First-principles data

K4Ca4AsP3 [I4mm, tetragonal] was studied in DFT (r2SCAN), where its volume equals 31.9 Å³ per atom.
Within r2SCAN+rVV10, CsPaI6 [R-3m, rhombohedral] is found to have a volume of 47.4 Å³ per atom.
Hg2Zn3S2Se3 [Imm2] was studied in hybrid DFT (HSE06), where its volume equals 24.1 Å³ per atom.
Within hybrid DFT (HSE06), Ba3As5PN8O6 [P1, triclinic] is found to have a volume of 14.7 Å³ per atom.
NbWGe4 [C2/m, monoclinic] was studied in SevenNet-l3i5 (machine-learned potential), where its volume equals 15.9 Å³ per atom.
L12 NbCo3 (+0.8% [001] uniaxial strain) was studied in DFT (r2SCAN), where its volume equals 11.7 Å³ per atom.
Mg2BiBr [Cmcm] was studied in r2SCAN+rVV10, where its volume equals 31.6 Å³ per atom.
Within MACE-MPA-0 (machine-learned potential), Mn3Co3Ni [I4mm, tetragonal] (remark: not the ground state) is found to have a volume of 11.0 Å³ per atom.
Within DFT (PBEsol), TiFe2Co2Au [Imm2, orthorhombic] ((001) biaxial strain, ε = +2%) (remark: doubtful) is found to have a volume of 12.6 Å³ per atom.
Nb5Ge [Cmmm, orthorhombic] was studied in BEEF-vdW, where its volume equals 17.7 Å³ per atom.
Within DFT (r2SCAN), InAl2C [P6_3/mmc, hexagonal] (pressure: 6 GPa) is found to have a volume of 14.0 Å³ per atom.
Within DFT (r2SCAN), MgCo4B4 [Cmme, orthorhombic] is found to have a volume of 9.5 Å³ per atom.
Within DFT (r2SCAN), Ni2AgCuAl6 [P3m1, trigonal] is found to have a volume of 14.7 Å³ per atom.
Within rev-vdW-DF2, GeSe2 [R-3m, rhombohedral] is found to have a volume of 23.4 Å³ per atom.
Within r2SCAN+D3(BJ)-ATM+SOC, Fr2Se3 [Cmc2_1, orthorhombic] is found to have a volume of 39.6 Å³ per atom.
Cs2GeSe2S [C2/m, monoclinic] was studied in r2SCAN+rVV10, where its volume equals 36.0 Å³ per atom.
Hg2SeS [P-4m2] (3 + 3 superlattice) was studied in DFT (r2SCAN), where its volume equals 27.9 Å³ per atom.
Within TM, CuCN2 [R-3m, rhombohedral] (-1.5% [0001] uniaxial strain) is found to have a volume of 10.0 Å³ per atom. In the lab, unstrained CuCN2 (Cmcm) shows a volume of 10.86 Å³/atom (diffraction).
Within DFT (r2SCAN), Re3Cr2 [P4/mmm, tetragonal] is found to have a volume of 13.4 Å³ per atom.
TaNbTe4 [P-6m2, hexagonal] was studied in r2SCAN+rVV10, where its volume equals 27.8 Å³ per atom.
Within hybrid DFT (HSE06), K2AlTlTe4 [I-42m] is found to have a volume of 34.6 Å³ per atom.
Within DFT (r2SCAN), Li2PaPuO6 [R-3, rhombohedral] is found to have a volume of 12.8 Å³ per atom.
BaLaAgO4 [I4mm, tetragonal] was studied in MACE-MPA-0 (machine-learned potential), where its volume equals 15.9 Å³ per atom.
Within HSEsol, Zn30OTe24S5 [C2] is found to have a volume of 25.6 Å³ per atom.
Within optB88-vdW, Zr2Ag [I4/mmm, tetragonal] is found to have a volume of 21.2 Å³ per atom. Experimentally, it has a volume of 21.08 Å³/atom (diffraction).
Within vdW-DF2, Nb2V2C3N [R-3m, rhombohedral] is found to have a volume of 10.7 Å³ per atom.
Y12MgCo5 [Immm, orthorhombic] was studied in DFT (r2SCAN), where its volume equals 25.3 Å³ per atom.
A randomly mixed alloy of MgxNi1−xS (x = 0.938) [Fm-3m, cubic] was studied in DFT (r2SCAN), where its volume equals 17.4 Å³ per atom.
Na3LuF7 [Cm, monoclinic] was studied in DFT (r2SCAN), where its volume equals 13.6 Å³ per atom.
SrHOBr [P3m1, trigonal] was studied in DFT (PBEsol), where its volume equals 18.9 Å³ per atom.
LaFeIrSi2 [F222, orthorhombic] (ordered F222 structure) was studied in DFT (r2SCAN), where its volume equals 17.0 Å³ per atom.
Cs5NaAs2 [P63/mmc] was studied in r2SCAN+rVV10, where its volume equals 45.6 Å³ per atom.